1. BaY2Si3O10 (P21/m): first-order quasi-harmonic phonons in HSE06 (with r2SCAN's k-mesh correction) quasi-harmonic atomic volume at room temperature (HSE06) 13.75 Å^3/atom, fraction of the positive contribution to thermal expansion canceled by modes with negative Grüneisen parameters at room temperature (HSE06) 5 % [experimental value: volume 13.51 Å³/atom (293 K, diffraction)]